Calculated properties

Task: estimate the PET-OMat-S (machine-learned potential) result for In1 La3 Ru1 (space group Fmmm).
Answer: formation energy -0.35 eV/atom

Q: What does hybrid DFT (HSE06) give for As1 Cs3 (space group Fm-3m)?
A: The formation energy is -0.25 eV/atom.

Q: What does DFT (r2SCAN) give for orthorhombic SrPbO<sub>3</sub> (space group Pnma)?
A: The formation energy is -1.93 eV/atom.
In the lab, it shows a formation enthalpy of -949.4 kJ/mol, or -1.968 eV/atom (powder, 298.15 K, isoperibol solution calorimetry in 6M HCl).

Q: What does DFT (r2SCAN) give for Au3 Ta1 (space group P4/nmm)?
A: The formation energy is -0.02 eV/atom.

Task: estimate the r²SCAN+rVV10 result for Tc2O5F4 (space group P21/c).
Answer: formation energy -1.78 eV/atom

Task: estimate the r²SCAN+U result for Cu1 F7 P1 (space group Imma).
Answer: formation energy -2.49 eV/atom

Q: What does DFT (r2SCAN) give for Al3 Pd1 Zn1 (space group Cmce)?
A: The formation energy is -0.30 eV/atom.

Q: What does DFT (r2SCAN) give for ZnBe3Se4 (space group P63mc)?
A: The formation energy is -0.89 eV/atom.